DFT results

When Zr (P63/mmc) is measured, the C11 is 143.4 GPa (hcp, single crystal, 298 K), the C12 is 73 GPa (hexagonal, single crystal, 298 K), the C13 is 65 GPa, the C33 is 164.8 GPa (hcp, single crystal, 298 K) and the C44 is 33.4 GPa (experimental value quoted from Landolt-Börnstein). We ran r²SCAN on hcp Zr and found that its C11 is 154 GPa, its C12 is 63.4 GPa, its C13 is 63.6 GPa, its C33 is 169 GPa and its C44 is 33.8 GPa.
When InCrCl₆ [C2] is calculated with r²SCAN+U+rVV10, the C44 is 5.6 GPa, the C55 is 5.9 GPa, the C66 is 17.7 GPa, the C15 is 0.4 GPa, the C25 is -1.0 GPa and the C35 is -0.5 GPa.
We ran r²SCAN on Y₂MnIr₄Ga₃ [P4̄m2] and found that its C11 is 210 GPa, its C12 is 95.4 GPa, its C13 is 137 GPa, its C33 is 203 GPa, its C44 is 23.3 GPa and its C66 is 47.3 GPa.
When LaZnIn₄ [P2₁/m] is calculated with r²SCAN, the C44 is 4.0 GPa, the C55 is 17.6 GPa, the C66 is 27.8 GPa, the C15 is -0.6 GPa, the C25 is -0.1 GPa and the C35 is -0.4 GPa.
We ran r²SCAN on Sc₂Pt₄AlGe [Amm2] and found that its C44 is 93.1 GPa, its C55 is 60.8 GPa and its C66 is 74.8 GPa.
When Si [P2₁/m] is calculated with r²SCAN, the C46 is 11.9 GPa.
We ran r²SCAN on Pd₂Pt₃Cu [P3̄m1] and found that its C11 is 348 GPa, its C12 is 162 GPa, its C13 is 153 GPa and its C33 is 315 GPa.
When Ho₂Ni₃B₆ [Cmmm] is calculated with r²SCAN, the C44 is 155 GPa, the C55 is 172 GPa and the C66 is 148 GPa.
We ran r²SCAN on CuHPO₃·2H₂O [P2₁2₁2₁] and found that its C11 is 72.9 GPa, its C12 is 51.1 GPa, its C13 is 41.0 GPa, its C22 is 87.2 GPa, its C23 is 38.2 GPa and its C33 is 56.9 GPa.
When V₂FeRh₃ [Cmmm] is calculated with r²SCAN, the C11 is 297 GPa, the C12 is 169 GPa, the C13 is 178 GPa, the C22 is 303 GPa, the C23 is 164 GPa and the C33 is 353 GPa.
When Nb₆Si₅ [Ibam] is calculated with r²SCAN, the C11 is 362 GPa, the C12 is 134 GPa, the C13 is 114 GPa, the C22 is 390 GPa, the C23 is 94.3 GPa and the C33 is 343 GPa.
We ran r²SCAN+U on SrFeSn(PO₄)₃ [R3̄] and found that its C11 is 93.7 GPa, its C12 is -6.6 GPa, its C13 is 48.5 GPa, its C33 is 191 GPa, its C44 is 58.1 GPa and its C14 is -6.8 GPa.
We ran r²SCAN on SrLaZn10 [Pmmm] and found that its C44 is 27.1 GPa, its C55 is 54.1 GPa and its C66 is 53.6 GPa.
When Ti4Cu3Zn2 [C2/m] is calculated with r²SCAN, the C11 is 218 GPa, the C12 is 85.7 GPa, the C13 is 76.1 GPa, the C22 is 169 GPa, the C23 is 112 GPa and the C33 is 189 GPa.
When Nb₆RhPt₅ [Immm] is calculated with r²SCAN, the C11 is 332 GPa, the C12 is 166 GPa, the C13 is 231 GPa, the C22 is 438 GPa, the C23 is 166 GPa and the C33 is 332 GPa.
We ran r²SCAN on Sc₉In₂Al [P4/mmm] and found that its C11 is 113 GPa, its C12 is 42.9 GPa, its C13 is 42.8 GPa, its C33 is 112 GPa, its C44 is 51.0 GPa and its C66 is 52.4 GPa.
We ran r²SCAN on MoPt2 [Immm] and found that its C44 is 192 GPa, its C55 is 97.6 GPa and its C66 is 178 GPa.
When Pd₅S₂ [C2/c] is calculated with r²SCAN, the C46 is 0.0 GPa.
We ran r²SCAN on AlCrS₃ [Pnma] and found that its C44 is 22.8 GPa, its C55 is 34.8 GPa and its C66 is 23.0 GPa.
We ran r²SCAN on CsIn₃O₅ [Pnma] and found that its C11 is 109 GPa, its C12 is 51.6 GPa, its C13 is 68.1 GPa, its C22 is 204 GPa, its C23 is 66.0 GPa and its C33 is 131 GPa.
We ran r²SCAN+U on Cu₃Mo₄O₁₂ [R3̄] and found that its C15 is -10.4 GPa.
When BaZnF₄ [Cmc2₁] is calculated with r²SCAN, the C44 is 19.9 GPa, the C55 is 44.0 GPa and the C66 is 29.5 GPa.
When Nb₇B₄C₄ [Immm] is calculated with r²SCAN, the C11 is 562 GPa, the C12 is 184 GPa, the C13 is 147 GPa, the C22 is 531 GPa, the C23 is 160 GPa and the C33 is 565 GPa.
We ran r²SCAN on CrTa₂Se₄ [C2/m] and found that its C46 is -1.2 GPa.